## rock-salt PbSe (#225)
vdW-DF-C09 results
volume: 29.1 Å³ per atom
experiment: volume 28.67 Å³/atom (298 K, diffraction)

## VAsO4 (#65)
r2SCAN+U results
volume: 9.7 Å³ per atom

## Mg2RhP (#225)
DFT (r2SCAN) results
volume: 15.4 Å³ per atom

## L12 HfAl3 (Pm-3m)
DFT (r2SCAN) results
volume: 16.8 Å³ per atom

## RbKCl2 (#123)
PET-OMAD-S (machine-learned potential) results
volume: 32.9 Å³ per atom

## Sr3CaPt2 (#115)
r2SCAN+rVV10 results
volume: 31.2 Å³ per atom

## YAuO2(SeO4) (#12)
r2SCAN+rVV10 results
volume: 14.8 Å³ per atom

## TiS (#194)
DFT (PBE) results
volume: 14.9 Å³ per atom
experiment: volume 15.18 Å³/atom (diffraction)

## Pd3In4 (#123)
DFT (PBEsol) results
volume: 18.9 Å³ per atom

## CdCl2-type NiI2
DFT-LDA results
remark: not the ground state; doubtful
volume: 25.2 Å³ per atom

## Cs2NaEuBr6 (#225)
DFT (PBE) results
volume: 39.1 Å³ per atom

## LaRu2P2 (#139)
DFT (r2SCAN) results
volume: 17.8 Å³ per atom